| compound | symmetry | system | method | average volume per atom [Å³/atom] | measured |
|---|---|---|---|---|---|
| V₂Nb₂CN | P3m1 | - | PET-MAD-S 1.6 (machine-learned potential) | 12.2 | - |
| Ba₃Al₂(HPO₃)₆ | R-3 | - | r²SCAN | 12.5 | volume 12.55 Å³/atom (293 K, diffraction) |
| Ce₅Tl₃ | I4/mcm | - | r²SCAN | 31.3 | - |
| PbGe2Cl6 | C2/m | -3% uniaxial strain along [100] | rev-vdW-DF2 | 32.1 | - |